r²SCAN+rVV10 gives BaLaAgTe3 in Cmcm a volume of 34 Å³/atom.
r²SCAN+rVV10 gives orthorhombic Ca2Si (100) on an orthorhombic Ca2Ge (100) substrate, lattice match 2 a work of separation of 1.71 J/m², a shortest distance across of 3.05 Å and an interface dipole of -0.0749 eV.
r2SCAN predicts that Sc2VRu3 in Cmmm has a nearest neighbours (V–Ru) of 2.57 Å and a nearest neighbours (Sc–Ru) of 2.66 Å.
r2SCAN predicts that CuAlTeS in Cc has a largest Pockels coefficient of 2.31 pm/V, a largest n3r of 47.6 pm/V and a largest n3r over the permittivity along the field of 4.88 pm/V.
r²SCAN with HSE06 band edges predicts that a F atom occupying an O lattice site in RbBe2P3O10 in C2/c (Wyck. 8f, x/a = 0.17, y/b = 0.07, z/c = 0.86) has a transition level above valence band (+1/-1) of 4.56 eV and a transition level below conduction band (+1/-1) of 3.04 eV.
r²SCAN+rVV10 gives Cs2PaUS6 in Fm-3m an electrons per atom (filled shells, U 5f) of 2.8, a band centre from the valence band top (filled shells, U 5f) of -1.03 eV, an electrons per atom (filled shells, S 3p) of 4.5 and a band centre from the valence band top (filled shells, S 3p) of -1.91 eV.
r²SCAN+U predicts that angelellite (Fe4O3(AsO4)2) (300 K) has a cubic forces at classical thermal displacements percent of harmonic of 15, a four phonon percent of heat carrying phonons scattering of 5 and a tunnelling percent of conductivity of 7.
r²SCAN+rVV10 predicts that P3BrCl14 in I4/m has a mean electron mass of 1.70 m_e.
PET-OMat-S (machine-learned potential) gives LuPt5 in P6/mmm a volume of 18 Å³/atom.
r²SCAN shifted to the HSE06 gap predicts that Ta9O21(PO4) in I-4 has a refractive index at 589 nm (across c) of 2.11 and a refractive index at 589 nm (along c) of 2.05.
PBEsol gives Al2WO6 in P-31m an energy of formation of -2.7 eV/atom.
r²SCAN+rVV10 predicts that Cs2HgSn3S8 in P2_12_12_1 has an electron density of states mass of 0.32 m_e, an effective density of conduction states at 300 K of 4.5e+18 per cm³, a distance to the next conduction band of 0.37 eV, a hole mass of 6.6 m_e, a hole density of states mass of 5.8 m_e and an effective density of valence states at 300 K of 3.5e+20 per cm³.
r2SCAN gives a self-localized electron in B1 MgSe (remark: no self-trapped carrier was found) a trapping energy of 0.00 eV.
mBEEF gives P substituting for V (site 2 of 3) in Ba5V5O14 in P-3m1 (1 in 5) a density of states within about 0.4 eV of the Fermi level of 0.151 states/eV per atom, a spin polarisation near the Fermi level of 86.63 %, a net spin moment of the cell of 5 μB and a largest spin moment on one atom of 2.201 μB.
r2SCAN gives ScRu2In in P4/mmm an interband ε2 (0.5 eV) of 63, an interband ε2 (0.75 eV) of 27, an interband ε2 (1 eV) of 22, an interband ε2 (1.25 eV) of 19, an interband ε2 (1.5 eV) of 13 and an interband ε2 (2 eV) of 10.
r2SCAN predicts that K4AuHCl2 in P2/m (remark: doubtful) has a hole mass (harmonic mean over directions) of 3.117 m_e.
PBEsol predicts that MnFeCd in Pnma has a lowest optical phonon at the zone centre (negative if imaginary) of 55.01 cm⁻¹.
HSE06 + SOC gives n-type carriers in Sr2InAlS5 in Cmc2_1 a Seebeck coefficient at 900 K (doping 1e+18 per cm³) of -603 μV/K, a Seebeck coefficient at 900 K (doping 1e+19 per cm³) of -408 μV/K, a Seebeck coefficient at 900 K (doping 1e+20 per cm³) of -238 μV/K and a Seebeck coefficient at 900 K (doping 1e+21 per cm³) of -115 μV/K.
r2SCAN predicts that TaNbW2 in P4/mmm has a shear modulus of 73.5 GPa, a Young's modulus of 201 GPa, a Poisson ratio of 0.37, a density of 15.9 g/cm³, a hydrostatic bulk modulus of 250 GPa and a universal anisotropy index of 0.27.
SCAN+rVV10 predicts that PbMg2Se2Te in P3m1 has a mean electron mass of 0.27 m_e.
r²SCAN shifted to the HSE06 gap predicts that CaBiO(CO3)F in Pcca has a refractive index at long wavelengths of 1.93, an electronic permittivity of 3.71, a refractive index at 589 nm of 1.96, a birefringence at long wavelengths of 0.031, a birefringence at 589 nm of 0.035 and a Abbe number of 34.
r²SCAN+rVV10 predicts that GaSiAsS in P3m1 (600 K) has a frequency below which heat is carried (50%) of 71 cm-1 and a frequency below which heat is carried (90%) of 132 cm-1.
r²SCAN+rVV10 predicts that tetragonal AuI (001) on a rhombohedral Bi2Se3 (0001) substrate has a work of separation of 0.21 J/m² and a shortest distance across of 3.52 Å.
r2SCAN predicts that VRh8Pt2 in P-1 has a field gradient Vzz (V) of -0.41 ×10²¹ V/m², a field gradient's asymmetry (V) of 0.66, a quadrupole coupling size (V) of 0.522 MHz and a highest NQR line (V) of 0.107 MHz.
r2SCAN gives Ca(AsF6)F in P-1 an electron Frohlich coupling of 5.48, an electron polaron binding of 280 meV, an electron polaron mass of 5.3 m_e, a hole Frohlich coupling of 37.4 and a mean longitudinal polar phonon of 47 meV.
revPBE+D3 gives Li2O in Fm-3m a volume of 7 Å³/atom. When it is measured, the volume is 8.23 Å³/atom (diffraction).
HSE06 + SOC gives p-type carriers in Mg3Ti2O7 in Cmc2_1 a Seebeck coefficient at 300 K (doping 1e+18 per cm³) of 625 μV/K, a Seebeck coefficient at 300 K (doping 1e+19 per cm³) of 428 μV/K, a Seebeck coefficient at 300 K (doping 1e+20 per cm³) of 235 μV/K and a Seebeck coefficient at 300 K (doping 1e+21 per cm³) of 77 μV/K.
r²SCAN+D3(BJ) gives NbS2 in P-6m2 (constrained to the NbSe2 lattice) a density of states within about 0.4 eV of the Fermi level of 0.724 states/eV per atom.
r²SCAN+rVV10 gives monolayer GaSe on a NbS2 electrode a unrelaxed work of separation of 0.265 J/m², a spacing of 3.34 Å, a work function of the contact of 6.29 eV and a change of vacuum level on adding the sheet of -0.552 eV.
PBEsol predicts that the (10-10) surface of YRu2 in P63/mmc (13.5 Å film) has a work function of 3.1 eV.
r²SCAN+rVV10 gives cubic LaRh2 (100) on a hexagonal YB2 (11-20) substrate a work of separation of 3.17 J/m², a shortest distance across of 2.00 Å and a contact potential of 0.83 eV.
r2SCAN gives V6Pd2CuAu in Amm2 a lowest optical phonon at the zone centre (negative if imaginary) of 78.48 cm⁻¹.